Within PBEsol, harmonic, NaHF$_{2}$ (space group Pnnm) is found to have a phonon entropy at 298 K calculated with the PBEsol functional of 89.2 J/(mol K), a min ω$_{ph}$(q) over cell-doubling q (PBEsol, < 0 if imaginary) of 53 1/cm, a highest zone-centre vibrational frequency in PBEsol neglecting LO–TO splitting of 1693 1/cm, a centroid of the PBEsol phonon density of states of 511 1/cm, a ZPE (PBEsol) of 95.0 meV atom⁻¹ and an ω$_{upper}$/ω$_{lower}$ for the first phonon band gap (PBEsol, 1 if none) of 2.09. Measurements on NaHF2 (R-3m) find a standard entropy of 90.9 J/(mol K) (298 K) and a highest zone-centre phonon of 1500 cm⁻¹ (A2u, HF2 asymmetric stretch, broad band, vibrational and neutron spectroscopy). ZnO (space group Cmc2$_{1}$) was studied in GGA-PBEsol, where its average linear thermal expansion coefficient at 300 K equals 3.116 10⁻⁶/K, its mode-averaged Grüneisen parameter at T = 300 K equals 0.482, its C$_{P}$(T = 300 K) equals 40.30 J/(mol K) and its standard entropy at 298.15 K equals 45.34 J/(mol K). In the lab, ZnO (P63mc) shows a Grüneisen parameter of 0.81 and a heat capacity of 40.38 J/(mol K) (300 K). In the lab, ZnO (hexagonal, P63mc) shows a standard entropy of 44 J/(mol K). In the lab, ZnO (zincite, P63mc) shows a linear thermal expansion coefficient of 4 10⁻⁶/K. Li2O (space group Fm-3m) was studied in GGA-PBE, where its lowest ω$_{opt}$(Γ) (< 0 if imaginary) equals 420.6 1/cm, its average linear thermal expansion coefficient at 300 K equals 21.48 10⁻⁶/K, its mode-averaged Grüneisen parameter at T = 300 K equals 1.451, its C$_{P}$(T = 300 K) equals 54.96 J/(mol K) and its standard entropy at 298.15 K equals 38.67 J/(mol K). In experiments on it, the linear thermal expansion coefficient is 33.6 10⁻⁶/K (298 to 1273 K), the heat capacity is 53.7 J/(mol K) (298 K) and the standard entropy is 37.7 J/(mol K) (cubic, 298 K). Within PET-OMat, harmonic, at constant volume, on a structure that the potential relaxed and DFT didn't, TaVH3 (space group P4/nmm) (element: H) is found to have a lattice specific heat C$_{v}$ at 298 K (harmonic phonons, ML potential) of 53.0 J/(mol K). TaSbO$_{4}$F$_{2}$ (space group I2$_{1}$2$_{1}$2$_{1}$) was studied in PET-OMAD, quasi-harmonic to first order, at constant pressure (on a structure that the potential relaxed and DFT didn't), where its C$_{p}$ at 300 K (MLIP) equals 155.2 J/(mol K). Within PET-OMAD-S (machine-learned potential), pyrite-type PdAs$_{2}$ is found to have a lowest ω$_{opt}$(Γ) (< 0 if imaginary) of 92.47 1/cm, an average linear thermal expansion coefficient at 300 K of 9.714 10⁻⁶/K, a mode-averaged Grüneisen parameter at T = 300 K of 1.609, a C$_{P}$(T = 300 K) of 70.89 J/(mol K) and a standard entropy at 298.15 K of 92.73 J/(mol K). Within PBEsol, quasi-harmonic to first order, at constant pressure, with the electrons' part, if any, La$_{7}$Ge$_{2}$As$_{5}$ (space group Cmmm) is found to have a C$_{p}$ at 300 K (PBEsol) of 346 J/(mol K). Zn$_{2}$InGaO$_{5}$ (space group P6$_{3}$/mmc) was studied in self-consistent phonons (a learned potential corrected by r2SCAN, on DFT's structure as the potential relaxed it when warm), where its onset temperature of phonon stability (SCPH, ML potential corrected to r²SCAN) equals 0.0 K, its SCPH static frequency of the lowest cell-doubling phonon at 300 K with an r2SCAN-corrected MLIP equals 97 1/cm, its static frequency of the lowest Γ-point optical phonon at 300 K from SCPH with an r2SCAN-corrected potential equals 38 1/cm, its static ω$_{min}$ in the supercell (SCPH, r2SCAN-corrected ML potential, T = 300 K) equals 38 1/cm, its lattice vibrational entropy at T = 300 K (SCPH, ML force field corrected to r2SCAN) equals 180.0 J/(mol K) and its vibrational free energy at 300 K from SCPH with an r2SCAN-corrected potential equals 35.1 meV atom⁻¹. Within PET-OMAD-S (machine-learned potential), rhombohedral KO3Nb (space group R3m) is found to have a standard entropy at 298.15 K of 107.65 J/(mol K). LiCa2Pt2 (space group Immm) was studied in PBEsol, harmonic, where its ω$_{upper}$/ω$_{lower}$ for the first phonon band gap (PBEsol, 1 if none) equals 1.16, its ZPE (PBEsol) equals 32.1 meV atom⁻¹ and its phonon entropy at 298 K calculated with the PBEsol functional equals 178.0 J/(mol K). Hf$_{3}$Si$_{2}$ (space group P4/mbm) was studied in PET-OMAD, quasi-harmonic to first order, at constant pressure (on a structure that the potential relaxed and DFT didn't), where its C$_{p}$ at 300 K (MLIP) equals 116.0 J/(mol K). ZrTa$_{4}$H$_{5}$ (space group Cccm) (element: H) was studied in a learned potential, harmonic, at constant volume, on a structure that the potential relaxed and DFT didn't, where its lattice specific heat C$_{v}$ at 298 K (harmonic phonons, ML potential) equals 128 J/(mol K). Within PET-OMAD-S (machine-learned potential), α-Bi (under an applied pressure of 2 GPa) is found to have a lowest ω$_{opt}$(Γ) (< 0 if imaginary) of 55.25 1/cm, an average linear thermal expansion coefficient at 300 K of 7.158 10⁻⁶/K, a mode-averaged Grüneisen parameter at T = 300 K of 0.761, a C$_{P}$(T = 300 K) of 24.77 J/(mol K) and a standard entropy at 298.15 K of 53.83 J/(mol K). In experiments on Bi (R-3m) at ambient pressure, the linear thermal expansion coefficient is 13.4 10⁻⁶/K (polycrystal, 298 K, CRC Handbook value), the Grüneisen parameter is 1.1 and the heat capacity is 25.1 J/(mol K) (historical Dulong-Petit data). In experiments on Bi (metallic, R-3m) at ambient pressure, the standard entropy is 13.6 cal/(mol K) (298 K). Within a learned potential, harmonic, on a structure that the potential relaxed and DFT didn't, Tl$_{2}$AgCuS$_{2}$ (space group Pccm) (element: Cu) is found to have an upper edge divided by lower edge of the lowest-frequency gap in the phonon spectrum computed with a machine-learning force field (1 without a gap) of 1, a zero-point vibrational energy (ZPVE) from a machine-learning interatomic potential of 19.8 meV atom⁻¹, a vibrational contribution to the entropy at T = 298 K (ML potential) of 290.4 J/(mol K), a MLIP-predicted mean copper phonon frequency of 84 1/cm and a 1D u$_{rms}$ (Cu, 298 K, ML potential) of 0.174 Å. Within PBEsol, harmonic, B2 ScPt (at: M) is found to have an ω$_{upper}$/ω$_{lower}$ for the first phonon band gap (PBEsol, 1 if none) of 1.61, a ZPE (PBEsol) of 24.4 meV atom⁻¹, a phonon entropy at 298 K calculated with the PBEsol functional of 86.8 J/(mol K), a PBEsol harmonic phonon heat capacity C$_{V}$ at 298 K of 47.6 J/(mol K) and a GGA-PBEsol frequency ω of the lowest phonon branch at q = M (imaginary values listed as negative) of 31 1/cm. Within r2SCAN+D4, harmonic, at constant volume, HgV2O6 (space group C2/m) is found to have a r2SCAN harmonic phonon heat capacity at 298 K of 165.6 J/(mol K). Within GGA-PBEsol, γ''-NbNi$_{3}$ (space group I4/mmm) is found to have a lowest ω$_{opt}$(Γ) (< 0 if imaginary) of 182.0 1/cm, an average linear thermal expansion coefficient at 300 K of 8.932 10⁻⁶/K, a linear thermal expansion coefficient perpendicular to the c axis at 300 K of 8.816 10⁻⁶/K, an α$_{c}$ at 300 K of 9.164 10⁻⁶/K, a mode-averaged Grüneisen parameter at T = 300 K of 1.911 and a C$_{P}$(T = 300 K) of 95.20 J/(mol K). rock-salt ZrC (space group Fm$\bar{3}$m) was studied in GGA-PBEsol, where its average linear thermal expansion coefficient at 300 K equals 5.395 10⁻⁶/K, its mode-averaged Grüneisen parameter at T = 300 K equals 1.562, its C$_{P}$(T = 300 K) equals 37.94 J/(mol K) and its standard entropy at 298.15 K equals 33.04 J/(mol K). Measurements on it find a linear thermal expansion coefficient of 6.73 10⁻⁶/K (293 to 1373 K), a heat capacity of 37.8 J/(mol K) (B1) and a standard entropy of 33.32 J/(mol K) (298 K). Within PET-OMAD-S (machine-learned potential), gamma-MoC (space group P$\bar{6}$m2) is found to have a lowest ω$_{opt}$(Γ) (< 0 if imaginary) of 577.9 1/cm, an average linear thermal expansion coefficient at 300 K of 4.521 10⁻⁶/K, a linear thermal expansion coefficient perpendicular to the c axis at 300 K of 4.256 10⁻⁶/K, an α$_{c}$ at 300 K of 5.051 10⁻⁶/K, a mode-averaged Grüneisen parameter at T = 300 K of 1.497 and a C$_{P}$(T = 300 K) of 35.76 J/(mol K). Measurements on MoC (hexagonal) find a linear thermal expansion coefficient of 5.76 10⁻⁶/K. Measurements on MoC (phase not stated) find a heat capacity of 30.9 J/(mol K) (298.15 K). Within GGA-PBEsol, antifluorite Mg2Ge (space group Fm-3m) is found to have a lowest ω$_{opt}$(Γ) (< 0 if imaginary) of 217.4 1/cm, an average linear thermal expansion coefficient at 300 K of 15.42 10⁻⁶/K, a mode-averaged Grüneisen parameter at T = 300 K of 1.377, a C$_{P}$(T = 300 K) of 70.65 J/(mol K) and a standard entropy at 298.15 K of 88.83 J/(mol K). As measured, it has a linear thermal expansion coefficient of 15 10⁻⁶/K (300 K), a Grüneisen parameter of 1.38 (high-temperature value, thermal expansion), a heat capacity of 16.62 cal/(mol K) (298 K) and a standard entropy of 20.67 cal/(mol K) (298 K). Within PBEsol, harmonic, at constant volume, HfBeSi (space group P6$_{3}$/mmc) (element: Hf) is found to have a PBEsol harmonic phonon heat capacity C$_{V}$ at 298 K of 57.9 J/(mol K). CdHgS2 (space group Cm) was studied in GGA-PBEsol, where its average linear thermal expansion coefficient at 300 K equals 2.329 10⁻⁶/K, its mode-averaged Grüneisen parameter at T = 300 K equals 0.276, its C$_{P}$(T = 300 K) equals 93.32 J/(mol K) and its standard entropy at 298.15 K equals 160.72 J/(mol K). TiCu$_{2}$P$_{2}$ (space group P$\bar{3}$m1) was studied in PET-MAD, by thermodynamic integration, where its melting point predicted by a universal machine-learning interatomic potential equals 1334 K, its heat of fusion by a universal potential equals 68.0 kJ/mol and its relative volume change upon melting from a universal machine-learning interatomic potential equals 1.8 %. Within GGA-PBEsol, Ta3V (space group Fm-3m) is found to have an average linear thermal expansion coefficient at 300 K of 7.253 10⁻⁶/K, a mode-averaged Grüneisen parameter at T = 300 K of 1.757, a C$_{P}$(T = 300 K) of 101.24 J/(mol K) and a standard entropy at 298.15 K of 154.60 J/(mol K).